Pd4Pt3Au in C2/m
functional: r2SCAN
magnitude of the spin contribution to the palladium magnetic moment in the presence of SOC: 0.00 μB
magnitude of the spin contribution to the platinum magnetic moment in the presence of SOC: 0.00 μB
total spin mag. moment incl. SO coupling: 0.00 μB per formula unit

ScPt<sub>2</sub>Zn<sub>2</sub>Ga<sub>2</sub> in R-3m, No. 166
functional: r2SCAN
mean atoms-in-molecules (AIM) basin volume for Sc: 10.2 Å3
mean atoms-in-molecules (AIM) basin volume for Pt: 23.3 Å3
mean atoms-in-molecules (AIM) basin volume for Zn: 13.5 Å3
mean atoms-in-molecules (AIM) basin volume for Ga: 14.9 Å3

AgScF<sub>4</sub> in P2<sub>1</sub>/c, No. 14, hole transport
functional: HSE06+SOC
thermoelectric power (TEP) at 600 K with doping of 1e+18 per cubic centimetre: 754 μV K⁻¹
thermoelectric power (TEP) at 600 K with doping of 1e+19 per cubic centimetre: 556 μV K⁻¹
thermoelectric power (TEP) at 600 K with doping of 1e+20 per cubic centimetre: 359 μV K⁻¹
thermoelectric power (TEP) at 600 K with doping of 1e+21 per cubic centimetre: 173 μV K⁻¹

Y<sub>4</sub>PdAl<sub>3</sub> in P4/mmm, No. 123
functional: r2SCAN
Y–Pd nearest-neighbor distance: 3.04 Å
Y–Al nearest-neighbor distance: 3.11 Å

Rh<sub>2</sub>Ga<sub>9</sub> in P2<sub>1</sub>/c, No. 14
functional: r2SCAN
elastic modulus c<sub>44</sub>: 69.6 GPa
elastic modulus c<sub>55</sub>: 41.7 GPa
elastic modulus c<sub>66</sub>: 60.7 GPa
elastic modulus c<sub>15</sub>: -23.6 GPa
elastic modulus c<sub>25</sub>: 1.5 GPa
elastic modulus c<sub>35</sub>: -10.6 GPa

Ba<sub>2</sub>MnP<sub>2</sub>O<sub>8</sub> in C2/m, No. 12, (001) biaxial strain, ε = -1.6%
functional: PBEsol+DMFT
largest lasting magnetic moment of any d shell in the paramagnetic regime: 4.844 μB
largest instantaneous d-shell magnetic moment: 4.859 μB

In5GaP5As in P3m1, -1% biaxial strain in the (11-20) plane
functional: GFN1-xTB (tight binding)
minimum optical phonon frequency ω<sub>min</sub> at the Γ point (imaginary modes negative): 22.45 cm^-1

Mn2GeS4 in Pnma
functional: r2SCAN
ΔE<sub>hull</sub>: 0.0 meV atom⁻¹
cohesive energy (E<sub>coh</sub>): 3.98 eV per atom
crystallographic density D<sub>x</sub>: 3.64 g/cm³
lab value: density 3.59 g/cm³ (orthorhombic, calculated from X-ray cell)

strontium plutonate (SrPuO<sub>3</sub>) in Pnma, No. 62
functional: r2SCAN
volume per atom: 15.7 Å3/atom

Cr5Cu in P4/mmm
functional: SevenNet-l3i5 (machine-learned potential)
minimum optical phonon frequency ω<sub>min</sub> at the Γ point (imaginary modes negative): 110.2 cm^-1

chromium tetraphosphide (CrP<sub>4</sub>) in C2/m, No. 12
functional: r2SCAN
bulk modulus K: 101 GPa
lab value: CrP4 (C2/c): bulk modulus 132.3 GPa (powder, X-ray diffraction in a diamond anvil cell)

LaBiO<sub>2</sub>Cl<sub>2</sub> in P4mm, No. 99
functional: r2SCAN
principal EFG component V<sub>zz</sub> at the La site: -0.24 ×10²¹ V/m²
lanthanum electric field gradient (EFG) asymmetry parameter: 0.00
La quadrupolar coupling magnitude: 1.21 MHz
highest La NQR frequency: 0.259 MHz
principal EFG component V<sub>zz</sub> at the Bi site: -9.50 ×10²¹ V/m²
bismuth electric field gradient (EFG) asymmetry parameter: 0.00

CdZn<sub>2</sub>S<sub>3</sub> in Cc, No. 9, S antisite on the Cd site, at the allowed chemical potentials that minimize its formation energy
functional: r²SCAN with HSE06 band edges
E<sub>f</sub>(q = +2, E<sub>F</sub> = E<sub>VBM</sub>): 1.32 eV
E<sub>f</sub>(q = +1, E<sub>F</sub> = E<sub>VBM</sub>): 1.42 eV
E<sub>f</sub>(q = 0, E<sub>F</sub> = E<sub>VBM</sub>): 2.21 eV
E<sub>f</sub>(q = -1, E<sub>F</sub> = E<sub>VBM</sub>): 4.05 eV
E<sub>f</sub>(q = -2, E<sub>F</sub> = E<sub>VBM</sub>): 6.14 eV

SbPS in P4/nmm, No. 129
functional: HSE06+D3(BJ)
remark: without LO-TO splitting
highest phonon wavenumber at q = 0 (without LO–TO splitting): 245 cm^-1

Lu2Pd3Ga in P-3m1, start: r²SCAN
functional: G0W0 from r²SCAN
inelastic lifetime τ of 2 eV electrons in the G0W0 approximation: 7.3 fs
G0W0 electron inelastic mean free path at 2 eV: 3.21 nm
G0W0 hole lifetime at 2 eV: 6.7 fs
hole IMFP at 2 eV (G0W0): 3.2 nm
G0W0 electron inelastic mean free path at 5 eV: 0.9 nm

α-beryllia, Li-vacancy pair (Li<sub>Be</sub>–V<sub>Be</sub>)
functional: PBE0
remark: Li_Be–v_Be(+1) can rearrange into a lower defect; Li_Be–v_Be can rearrange into a lower defect
pairing energy (energy released on pairing) for (Li<sub>Be</sub>–V<sub>Be</sub>)<sup>•</sup> from Li<sub>Be</sub><sup>×</sup> + V<sub>Be</sub><sup>•</sup>: 0.27 eV

PbSn<sub>3</sub>Br<sub>8</sub> in R-3m, No. 166
functional: r²SCAN+rVV10
mean atoms-in-molecules (AIM) basin volume for Pb: 25.1 Å3
mean atoms-in-molecules (AIM) basin volume for Sn: 23.6 Å3
mean atoms-in-molecules (AIM) basin volume for Br: 38.7 Å3

RbLiZnO<sub>2</sub> in P3m1, No. 156
functional: PBEsol
bulk modulus K: 74 GPa

In0.125Ga0.875P/In0.125Ga0.875As0.75P0.25 on Al0.5Ga0.5P(001)
functional: HSE06+SOC
conduction band offset E<sub>c</sub>(In<sub>0.125</sub>Ga<sub>0.875</sub>As<sub>0.75</sub>P<sub>0.25</sub>) − E<sub>c</sub>(In<sub>0.125</sub>Ga<sub>0.875</sub>P): -0.068 eV
valence band offset E<sub>v</sub>(In<sub>0.125</sub>Ga<sub>0.875</sub>P) − E<sub>v</sub>(In<sub>0.125</sub>Ga<sub>0.875</sub>As<sub>0.75</sub>P<sub>0.25</sub>): -0.557 eV
computed energy gap of In<sub>0.125</sub>Ga<sub>0.875</sub>P: 2.135 eV
computed energy gap of In<sub>0.125</sub>Ga<sub>0.875</sub>As<sub>0.75</sub>P<sub>0.25</sub>: 1.510 eV

HfNi4Al3 in P4/mmm, neutral Al-on-Hf antisite, 32-atom cell
functional: PBEsol
density of states within about 0.4 eV of the Fermi energy: 0.504 states/eV per atom

C<sub>40</sub>H<sub>24</sub>CuN<sub>6</sub>O<sub>6</sub> in P-1, No. 2
functional: r²SCAN+rVV10
ΔE<sub>hull</sub>: 427 meV atom⁻¹
cohesive energy (E<sub>coh</sub>): 5.30 eV per atom
crystallographic density D<sub>x</sub>: 1.53 g/cm³

TiVGa in P4/nmm, No. 129
functional: r2SCAN
mean atoms-in-molecules (AIM) basin volume for Ti: 13.4 Å3
mean atoms-in-molecules (AIM) basin volume for V: 12.1 Å3
mean atoms-in-molecules (AIM) basin volume for Ga: 18.6 Å3

LaPd<sub>4</sub>CuIn<sub>2</sub> in R-3m, No. 166
functional: r2SCAN
Pd–Cu nearest-neighbor distance: 2.57 Å
Pd–In nearest-neighbor distance: 2.68 Å
La–Pd nearest-neighbor distance: 3.16 Å

V<sub>5</sub>Ga in Cmmm, No. 65
functional: r2SCAN
mean atoms-in-molecules (AIM) basin volume for V: 13.0 Å3
mean atoms-in-molecules (AIM) basin volume for Ga: 17.3 Å3

Mg3NiPd2Ga3 in P-62m
functional: r²SCAN+rVV10
remark: doubtful: it includes the strain energy of another functional's geometry
ΔH<sub>mix</sub> relative to MgPdGa (P-62m) and MgNiGa (P-62m): -20.91 meV atom⁻¹

CaAu5 in F-43m, (111) surface, ending in 3 Au over Ca
functional: r2SCAN
E<sub>vac</sub> − E<sub>F</sub>: 4.84 eV

PdPtBr<sub>6</sub> in P-31m, No. 162
functional: r²SCAN+rVV10
mean atoms-in-molecules (AIM) basin volume for Pd: 16.7 Å3
mean atoms-in-molecules (AIM) basin volume for Pt: 15.8 Å3
mean atoms-in-molecules (AIM) basin volume for Br: 32.2 Å3

Ba<sub>3</sub>P<sub>6</sub>O<sub>6</sub>N<sub>8</sub> in P-3, No. 147, S substituting for N, Wyckoff position 6g (0.02, 0.33, 0.4)
functional: HSE06
(+/-) transition level above the valence band: 3.61 eV
(+/-) transition level below the conduction band: 2.42 eV
(-/2-) double acceptor level above the valence band: 4.15 eV
(-/2-) double acceptor level below the conduction band: 1.87 eV
(2-/3-) triple acceptor level above the valence band: 4.66 eV
(2-/3-) triple acceptor level below the conduction band: 1.37 eV

hexagonal dinickel phosphide
functional: r2SCAN
energy of the highest-frequency phonon mode: 58 meV

SrCoNpO<sub>5</sub> in C2/c, No. 15
functional: r²SCAN+U
volume per atom: 15.2 Å3/atom

FePd5Au2 in I4/mmm
functional: r2SCAN
DOS at E<sub>F</sub>: 0.68 per eV per atom

brownmillerite Sr<sub>2</sub>In<sub>2</sub>O<sub>5</sub> in Ima2, No. 46, missing In atom, Wyckoff site 4b, x = 0.25, y = 0.56, z = 0.03, growth conditions minimizing the defect formation energy
functional: r²SCAN with HSE06 band edges
E<sub>f</sub>(q = +3, E<sub>F</sub> = E<sub>VBM</sub>): 3.41 eV
E<sub>f</sub>(q = +2, E<sub>F</sub> = E<sub>VBM</sub>): 3.03 eV
E<sub>f</sub>(q = +1, E<sub>F</sub> = E<sub>VBM</sub>): 2.79 eV
E<sub>f</sub>(q = 0, E<sub>F</sub> = E<sub>VBM</sub>): 2.86 eV
E<sub>f</sub>(q = -2, E<sub>F</sub> = E<sub>VBM</sub>): 4.96 eV
E<sub>f</sub>(q = -3, E<sub>F</sub> = E<sub>VBM</sub>): 6.41 eV